First-principles data

K3NaMg4Sb4 in I4mm; PET-OMAD-S (machine-learned potential); mean linear thermal expansivity at room temperature: 23.92 10⁻⁶/K; mean Gruneisen parameter ⟨γ⟩ (300 K): 1.273; molar heat capacity at constant pressure and 300 K: 295.1 J/(mol K); S(298.15 K): 476.5 J/(mol K)
rock-salt AgCl in Fm-3m; PBEsol; mean linear thermal expansivity at room temperature: 26.59 10⁻⁶/K; mean Gruneisen parameter ⟨γ⟩ (300 K): 2.279; molar heat capacity at constant pressure and 300 K: 51.34 J/(mol K); S(298.15 K): 94.86 J/(mol K) [experiment: linear thermal expansion coefficient 30 10⁻⁶/K (293 to 333 K), Grüneisen parameter 2.12 (derived from expansion, compressibility and heat capacity), heat capacity 50.8 J/(mol K) (face centered cubic), standard entropy 22.97 cal/(mol K) (298 K, low-temperature calorimetry)]
rock-salt KBr in Fm-3m, at 6 GPa; PET-OMAD-S (machine-learned potential); mean linear thermal expansivity at room temperature: 11.29 10⁻⁶/K; mean Gruneisen parameter ⟨γ⟩ (300 K): 1.028; molar heat capacity at constant pressure and 300 K: 48.60 J/(mol K); S(298.15 K): 81.94 J/(mol K) [experiment: KBr (Fm-3m) at ambient pressure: Grüneisen parameter 1.47 (high-temperature harmonic limit, corrected to fixed volume, thermal expansion and bulk modulus), heat capacity 52.3 J/(mol K) (298 K), standard entropy 95.9 J/(mol K) (298 K); KBr (rocksalt, Fm-3m) at ambient pressure: linear thermal expansion coefficient 38.5 10⁻⁶/K]
rock-salt BaO in Fm-3m; PET-OMAD-S (machine-learned potential); mean linear thermal expansivity at room temperature: 17.81 10⁻⁶/K; mean Gruneisen parameter ⟨γ⟩ (300 K): 2.063; molar heat capacity at constant pressure and 300 K: 48.70 J/(mol K); S(298.15 K): 74.84 J/(mol K) [experiment: linear thermal expansion coefficient 12.8 10⁻⁶/K, Grüneisen parameter 1.56, heat capacity 47.278 J/(mol K) (298.15 K), standard entropy 72.09 J/(mol K) (298.15 K)]
face-centered cubic Pd, at 8 GPa; PET-OMAD-S (machine-learned potential); mean linear thermal expansivity at room temperature: 8.949 10⁻⁶/K; mean Gruneisen parameter ⟨γ⟩ (300 K): 2.209; molar heat capacity at constant pressure and 300 K: 24.02 J/(mol K); S(298.15 K): 33.23 J/(mol K) [experiment: Pd (Fm-3m) at ambient pressure: linear thermal expansion coefficient 11.8 10⁻⁶/K (273 to 373 K), Grüneisen parameter 2.23 (derived from expansion, compressibility and heat capacity), heat capacity 26.2 J/(mol K) (298.15 K), standard entropy 37.6 J/(mol K) (298 K)]
fcc Li; PBEsol; mean linear thermal expansivity at room temperature: 37.40 10⁻⁶/K; mean Gruneisen parameter ⟨γ⟩ (300 K): 0.829; molar heat capacity at constant pressure and 300 K: 23.49 J/(mol K); S(298.15 K): 26.23 J/(mol K) [experiment: Li (Im-3m): linear thermal expansion coefficient 46 10⁻⁶/K (293 K, recommended value), Grüneisen parameter 0.95 (295 K, from measured thermal expansion and compressibility), heat capacity 24.8 J/(mol K) (298.15 K, evaluated compilation); Li (Na type (bcc), Im-3m): standard entropy 29.1 J/(mol K) (298 K)]
zinc-blende AlAs in F-43m; PBEsol; mean linear thermal expansivity at room temperature: 3.891 10⁻⁶/K; mean Gruneisen parameter ⟨γ⟩ (300 K): 0.529; molar heat capacity at constant pressure and 300 K: 44.22 J/(mol K); S(298.15 K): 55.32 J/(mol K) [experiment: linear thermal expansion coefficient 5.2 10⁻⁶/K (300 K), Grüneisen parameter 0.66 (high-temperature value, thermal expansion), heat capacity 45.8 J/(mol K) (298.15 K), standard entropy 60.2 J/(mol K) (cubic, 298 K)]
ZnLiN in F-43m; PBEsol; mean linear thermal expansivity at room temperature: 13.21 10⁻⁶/K; mean Gruneisen parameter ⟨γ⟩ (300 K): 1.514; molar heat capacity at constant pressure and 300 K: 58.20 J/(mol K); S(298.15 K): 53.25 J/(mol K)
zinc-blende InSb in F-43m; PBEsol; mean linear thermal expansivity at room temperature: 5.123 10⁻⁶/K; mean Gruneisen parameter ⟨γ⟩ (300 K): 0.568; molar heat capacity at constant pressure and 300 K: 48.48 J/(mol K); S(298.15 K): 88.92 J/(mol K) [experiment: linear thermal expansion coefficient 5.04 10⁻⁶/K (300 K, handbook value), Grüneisen parameter 0.56 (high-temperature value, thermal expansion), heat capacity 49.2 J/(mol K), standard entropy 87.1 J/(mol K) (cubic, 298 K)]
NaCl-type BaS; PBEsol; mean linear thermal expansivity at room temperature: 12.92 10⁻⁶/K; mean Gruneisen parameter ⟨γ⟩ (300 K): 1.438; molar heat capacity at constant pressure and 300 K: 48.86 J/(mol K); S(298.15 K): 78.82 J/(mol K) [experiment: linear thermal expansion coefficient 12 10⁻⁶/K (cubic, 298 to 1273 K), heat capacity 50 J/(mol K) (cubic), standard entropy 18.7 cal/(mol K) (298.15 K, low-temperature calorimetry)]
zinc-blende ZnTe; PET-OMAD-S (machine-learned potential); mean linear thermal expansivity at room temperature: 8.115 10⁻⁶/K; mean Gruneisen parameter ⟨γ⟩ (300 K): 0.838; molar heat capacity at constant pressure and 300 K: 48.34 J/(mol K); S(298.15 K): 81.82 J/(mol K) [experiment: linear thermal expansion coefficient 8.19 10⁻⁶/K (cubic, 283 K), Grüneisen parameter 0.07 (zincblende, low-temperature limit, from thermal expansion), heat capacity 11.9 cal/(mol K), standard entropy 77.8 J/(mol K) (zincblende, 298 K)]
B1 LiCl; LDA; mean linear thermal expansivity at room temperature: 36.09 10⁻⁶/K; mean Gruneisen parameter ⟨γ⟩ (300 K): 1.804; molar heat capacity at constant pressure and 300 K: 48.04 J/(mol K); S(298.15 K): 54.70 J/(mol K) [experiment: linear thermal expansion coefficient 43.8 10⁻⁶/K (293 K), Grüneisen parameter 1.69 (NaCl structure, 298 K, thermodynamic), heat capacity 48.1 J/(mol K) (300 K), standard entropy 59.3 J/(mol K) (cubic, 298 K)]
rock-salt NbC in Fm-3m, at 2 GPa; PET-OMAD-S (machine-learned potential); mean linear thermal expansivity at room temperature: 9.330 10⁻⁶/K; mean Gruneisen parameter ⟨γ⟩ (300 K): 2.680; molar heat capacity at constant pressure and 300 K: 38.48 J/(mol K); S(298.15 K): 40.60 J/(mol K) [experiment: NbC (Fm-3m) at ambient pressure: linear thermal expansion coefficient 6.65 10⁻⁶/K (293 to 1373 K), heat capacity 36.8 J/(mol K) (298 K), standard entropy 35.4 J/(mol K) (298 K)]
ordered Zn0.75Cd0.25Te in P-43m; PBEsol; mean linear thermal expansivity at room temperature: 7.473 10⁻⁶/K; mean Gruneisen parameter ⟨γ⟩ (300 K): 0.791; molar heat capacity at constant pressure and 300 K: 48.52 J/(mol K); S(298.15 K): 85.26 J/(mol K)
AlB3N4 in P-43m; PBE; mean linear thermal expansivity at room temperature: 2.840 10⁻⁶/K; mean Gruneisen parameter ⟨γ⟩ (300 K): 0.992; molar heat capacity at constant pressure and 300 K: 89.68 J/(mol K); S(298.15 K): 45.520 J/(mol K)
HfGe3O8 in Immm; PBEsol; mean linear thermal expansivity at room temperature: 4.415 10⁻⁶/K; mean Gruneisen parameter ⟨γ⟩ (300 K): 0.981; molar heat capacity at constant pressure and 300 K: 218.9 J/(mol K); S(298.15 K): 200.9 J/(mol K)
CsCl-type IrY; PBEsol; mean linear thermal expansivity at room temperature: 8.152 10⁻⁶/K; mean Gruneisen parameter ⟨γ⟩ (300 K): 1.693; molar heat capacity at constant pressure and 300 K: 49.32 J/(mol K); S(298.15 K): 79.18 J/(mol K)
C in Fd-3m, at 9 GPa; PET-OMAD-S (machine-learned potential); mean linear thermal expansivity at room temperature: 1.258 10⁻⁶/K; mean Gruneisen parameter ⟨γ⟩ (300 K): 0.915; molar heat capacity at constant pressure and 300 K: 6.288 J/(mol K); S(298.15 K): 2.405 J/(mol K) [experiment: C (diamond, Fd-3m) at ambient pressure: linear thermal expansion coefficient 1 10⁻⁶/K (below 500 C), Grüneisen parameter 1.1 (derived from expansion, compressibility and heat capacity), heat capacity 6.03 J/(mol K) (298 K), standard entropy 2.377 J/(mol K) (298 K)]
ordered Na0.25Li0.75H in Pm-3m; PBE (remark: doubtful); mean linear thermal expansivity at room temperature: 45.36 10⁻⁶/K; mean Gruneisen parameter ⟨γ⟩ (300 K): 1.594; molar heat capacity at constant pressure and 300 K: 34.06 J/(mol K); S(298.15 K): 28.08 J/(mol K)
NaCl-type LiBr, at 15 GPa; PBE; mean linear thermal expansivity at room temperature: 13.21 10⁻⁶/K; mean Gruneisen parameter ⟨γ⟩ (300 K): 1.392; molar heat capacity at constant pressure and 300 K: 44.48 J/(mol K); S(298.15 K): 53.36 J/(mol K) [experiment: LiBr (Fm-3m) at ambient pressure: linear thermal expansion coefficient 48.9 10⁻⁶/K (295 K, compiled room-temperature measurements), Grüneisen parameter 1.7 (298.15 K, thermodynamic), heat capacity 11.69 cal/(mol K) (298 K), standard entropy 74.27 J/(mol K) (298.15 K)]
Ba3SrTe4 in Pm-3m; PET-OMAD-S (machine-learned potential); mean linear thermal expansivity at room temperature: 18.06 10⁻⁶/K; mean Gruneisen parameter ⟨γ⟩ (300 K): 1.718; molar heat capacity at constant pressure and 300 K: 202.32 J/(mol K); S(298.15 K): 400.24 J/(mol K)
NbTi3H8 in Pm-3m; PBEsol; mean linear thermal expansivity at room temperature: 4.611 10⁻⁶/K; mean Gruneisen parameter ⟨γ⟩ (300 K): 1.021; molar heat capacity at constant pressure and 300 K: 112.97 J/(mol K); S(298.15 K): 116.94 J/(mol K)
Pt2Li in Fd-3m; PBEsol; mean linear thermal expansivity at room temperature: 8.705 10⁻⁶/K; molar heat capacity at constant pressure and 300 K: 72.81 J/(mol K); S(298.15 K): 110.91 J/(mol K)
Cd4SeS3 in Cm; PET-OMAD-S (machine-learned potential); mean linear thermal expansivity at room temperature: 3.030 10⁻⁶/K; mean Gruneisen parameter ⟨γ⟩ (300 K): 0.346; molar heat capacity at constant pressure and 300 K: 187.52 J/(mol K); S(298.15 K): 306.80 J/(mol K)